crystal  symmetry  system  experimental value  functional  result
La₄CoBi₂  I4/mmm, no. 139  -  -  HSE06  energy of formation -0.73 eV per atom
PdGa  P213  (111) surface, ending in half a plane of Ga over Pd  -  r2SCAN  work function 4.39 eV
MgTa₃S₆  P6₃22, no. 182  -  -  r2SCAN  bulk modulus 80 GPa
CuSeF6  P-1  -  -  HSE06  sizes of the largest moments within atomic spheres (Cu) 0.83 μB
BaPtTe  P6̄m2, no. 187  -  -  r2SCAN+rVV10  shear modulus 30.2 GPa; Young's modulus 78.6 GPa; Poisson ratio 0.30; density 8.89 g/cm³; hydrostatic bulk modulus 62.7 GPa; universal anisotropy index 0.37
half-Heusler TiNiGe  -  +0.8% uniaxial strain along [111]  -  SCAN  mean electron mass 0.86 electron masses
LaAg₄₀Sb₇S₃₂  Cm, no. 8  -  -  r2SCANh  energy of formation -0.27 eV per atom
Sr2PdAg3In4  P-4m2  -  -  r2SCAN  interband ε2 (3 eV) 4.5; interband ε2 (5 eV) 4.0
Sc₂ZnSi  P2₁/m, no. 11  -  -  r2SCAN  energy of formation -0.60 eV per atom
SrPdIn₂  Cmcm, no. 63  -  -  r2SCAN  superconducting temperature at other mu star (0.10) 0.23 K; superconducting temperature at other mu star (0.16) 0.00 K
Fe₄Os  I4/mmm, no. 139  -  -  r2SCAN  energy of formation 0.03 eV per atom
Y₂O₂S  Immm, no. 71  -  Y2O2S (P-3m1): density = 4.9 g/cm³ (Tb-activated phosphor)  r2SCAN  energy above hull 79 meV/atom; cohesive energy 6.81 eV/atom; density 4.15 g/cm³
Zr₂Zn  I4/mcm, no. 140  -  -  r2SCAN  calculated band gap 0.00 eV
NiCu6  Fmmm  -  -  PBEsol  volume 11.2 Å³ per atom
cubic CdSe  F4̄3m, no. 216  -  CdSe (P63mc): longitudinal speed of sound = 3.57 km/s (single crystal, low temperature, resonant Brillouin scattering), transverse speed of sound = 1.54 km/s (single crystal, 300 K, piezoelectrically active shear mode), mean speed of sound = 1.831 km/s (polycrystal, 295 K, ultrasonic pulse-echo), Debye temperature = 180 K  r2SCAN+rVV10  bulk over shear modulus 3.74; longitudinal sound speed 3.62 km/s; transverse sound speed 1.61 km/s; mean sound speed 1.81 km/s; Debye temperature 177 K; minimum lattice thermal conductivity 0.41 W/(m K)
Cu₃O₂(BO₃)  P2₁/c, no. 14  -  -  r2SCAN  bulk modulus 68 GPa
Rb2Zn3Se4  Ibam  -  -  r2SCAN+rVV10  energy of formation -1.07 eV per atom
Pt₄Cu₃  R3, no. 146  -  -  PBEsol  density of states within about 0.2 eV of the Fermi level 0.805 states/eV per atom
BiMnSnO₆ (1 0 0)  P4₂nm, no. 102  top layer O, then 2 O, BiMnSn, 2 O, O, O and 2 O  -  r2SCAN  moment within spheres of topmost atoms (Mn) 1.76 μB
BaCaCuGeSi2  Fmmm  -  -  r2SCAN  plasma frequency 1.61 eV; rms Fermi velocity 3.81 ×10⁵ m/s; resistivity times mean free path 76.8 ×10⁻¹⁶ Ω m²; lowest plasma frequency 0.96 eV; highest plasma frequency 2.37 eV; resistivity times mean free path along best axis 36.5 ×10⁻¹⁶ Ω m²
Ag2Al2TeS3  C2  S on Al's site, in the growth that favours it most  -  r2SCAN with HSE06 band edges  formation energy with Fermi level at valence band top (charge +2) 2.66 eV; formation energy with Fermi level at valence band top (charge 0) 3.80 eV; formation energy with Fermi level at valence band top (charge -1) 4.84 eV; formation energy with Fermi level at valence band top (charge -2) 7.02 eV; formation energy with Fermi level at valence band top (charge -3) 9.09 eV
PtAu6In  Amm2  -  -  r2SCAN  unscreened plasma energy of free electrons 6.52 eV; least unscreened plasma energy over polarisations 5.32 eV; plasmonic quality −ε1/ε2 at 633 nm 0.99; sunlight absorbed by an opaque piece 28 %; daylight through a 10 nm film 34 %; width of hyperbolic range 0.00 eV
HfRu₄Ge₃  Pmmm, no. 47  -  -  AM05  density of states within about 0.2 eV of the Fermi level 0.213 states/eV per atom
ZnSb₂F₈  P2₁/c, no. 14  -  -  HSE06  calculated least direct gap 5.81 eV; calculated band gap with spin-orbit coupling 5.60 eV
CaAu10Bi  Pmmm  -  -  r2SCAN  field gradient Vzz (Ca) 2.35 ×10²¹ V/m²; field gradient's asymmetry (Ca) 0.05; quadrupole coupling size (Ca) 2.32 MHz; highest NQR line (Ca) 0.497 MHz; field gradient Vzz (Bi) -19.9 ×10²¹ V/m²; field gradient's asymmetry (Bi) 0.28
MgTi8O16  P1  -  -  r2SCAN+U  mean Bader basin volume (Mg) 4.3 Å³; mean Bader basin volume (Ti) 7.4 Å³; mean Bader basin volume (O) 13.3 Å³
Sr2Nb2O7  C2/m  -  Sr2Nb2O7 (Cmc21): density = 5.206 g/cm³ (from XRD lattice parameters)  r2SCAN  energy above hull 75 meV/atom; cohesive energy 6.43 eV/atom; density 4.00 g/cm³
SrPd₅Sb₂  Immm, no. 71  -  -  r2SCAN  states at the Fermi level per eV per atom of its element (Sr 4d) 0.37; states at the Fermi level per eV per atom of its element (Pd 4d) 0.38; states at the Fermi level per eV per atom of its element (Sb 5s) 0.042; states at the Fermi level per eV per atom of its element (Sb 5p) 0.64
ScSnTaO₆  P4₂nm, no. 102  -  -  r2SCAN  mean Bader charge (Sc) 2.16 e; mean Bader charge (Sn) 2.62 e; mean Bader charge (Ta) 3.07 e; mean Bader charge (O) -1.31 e
ErAu₃Al₇  R3̄c, no. 167  -  -  r2SCAN  states at the Fermi level 0.18 per eV per atom
V₄Co₅Sb₅ (3 1 2)  I4̄, no. 82  top layer V₄Co₃Sb₄, then CoSb  -  r2SCAN  work function 4.37 eV
BaPd₂Au  R3̄m, no. 166  -  -  r2SCAN  electrons per atom (filled shells, Ba 5p) 6.0; band centre from the Fermi level (filled shells, Ba 5p) -13.73 eV; electrons per atom (filled shells, Pd 4d) 9.5; band centre from the Fermi level (filled shells, Pd 4d) -2.45 eV; electrons per atom (filled shells, Au 5d) 9.7; band centre from the Fermi level (filled shells, Au 5d) -4.28 eV